Computed values

HSE predicts that Ti2W2Co2NiPt in Cmmm (+1% biaxial strain in the (001) plane) has a mean density of states in a window of roughly ±0.2 eV centred on E$_{F}$ of 0.610 states/eV per atom.

HSEsol predicts that PbSn$_{4}$S$_{2}$Te$_{3}$ in No. 139 has a calculated band gap of 0.00 eV.

MACE-MPA-0 (machine-learned potential) predicts that Co3CuAl2 in P3m1 (at 1.5 GPa) has a mean atomic volume of 11.9 A^3/atom.

r2SCAN+rVV10 with HSE06 band edges predicts that a missing P atom in Ba$_{5}$P$_{2}$O$_{2}$ in No. 46 (remark: further charges may be stable) has an ε(2+/1+) − E$_{v}$ of 0.95 eV, an E$_{c}$ − ε(2+/1+) of 0.91 eV, an ε(1+/0) − E$_{v}$ of 1.52 eV and an E$_{c}$ − ε(1+/0) of 0.34 eV.

r²SCAN predicts that PrLuO3 in Pnma has a C$_{11}$ of 289 GPa, a C$_{12}$ of 109 GPa, a C$_{13}$ of 121 GPa, a C$_{22}$ of 216 GPa, a C$_{23}$ of 104 GPa and a C$_{33}$ of 264 GPa.

r²SCAN predicts that Sc$_{5}$Ni$_{2}$PtIn$_{2}$ in No. 127 has a Drude plasma energy ħΩ_p of 2.90 eV, a root-mean-square Fermi velocity of 3.09 ×10⁵ m/s, a resistivity–mean free path product (ρλ) of 20.1 ×10⁻¹⁶ Ω m², a lowest free-carrier plasma energy of 2.64 eV, a largest principal value of ω$_{p}$ of 3.36 eV and a product of resistivity and electron mean free path along the most favourable axis of 17.4 ×10⁻¹⁶ Ω m².

BEEF-vdW predicts that AgIn$_{3}$Sb$_{3}$ in No. 107 has a mean density of states in a window of roughly ±0.2 eV centred on E$_{F}$ of 0.503 states/eV per atom.

r2SCAN+rVV10 predicts that RbNaPdSb$_{2}$ in No. 63 has a Sb 5p PDOS per atom integrated over occupied states of 3.8 and a Sb 5p-band center vs. E$_{F}$ (occupied states) of -2.46 eV.

r2SCAN+U predicts that K3CrF6 in Fm-3m has an average net Bader charge per K atom of 0.91 e, an average net Bader charge per Cr atom of 2.04 e and an average net Bader charge per F atom of -0.79 e.

r2SCAN+D3(BJ) gives zinc-blende CaAs (remark: doubtful: it includes the strain energy of another functional's geometry) a structural energy difference relative to the P$\bar{6}$2m form of 945.9 meV per atom.

r2SCAN+rVV10 gives Na$_{2}$NpSe$_{3}$ in No. 12 a Np 6d PDOS per atom integrated over occupied states of 2.3, a Np 5f PDOS per atom integrated over occupied states of 3.9, a neptunium 5f band centre (filled states only, valence band top at zero) of -0.68 eV, a Se 4p PDOS per atom integrated over occupied states of 4.7 and a selenium 4p band centre (filled states only, valence band top at zero) of -1.59 eV.

r²SCAN gives Pb2Pd(SeO3)2Cl2 in P21/c a r2SCAN gap without SOC of 1.85 eV. In experiments on Pb2Pd(SeO3)2Cl2 (P21/c), the band gap is 1.96 eV (powder, diffuse reflectance absorption edge).

r²SCAN gives CrMn$_{2}$Ru$_{3}$ in No. 15 a Cr-3d N(E$_{F}$) per eV per Cr atom of 0.81, a Mn-3d N(E$_{F}$) per eV per Mn atom of 0.60 and a Ru-4d N(E$_{F}$) per eV per Ru atom of 1.08.

r2SCAN+U gives LiCuNpO$_{4}$ in No. 74 a mean atomic volume of 12.8 A^3/atom.

GGA-PBEsol predicts that Cd2Zn4SeS5 in P1 (+3% uniaxial strain along [001]) has a calculated band gap of 1.35 eV.

r2SCAN+rVV10 gives C$_{13}$H$_{8}$Cl$_{2}$O in No. 15 a magnitude of the Cl quadrupole coupling constant of 68.9 MHz and a highest-frequency Cl NQR line of 34.6 MHz.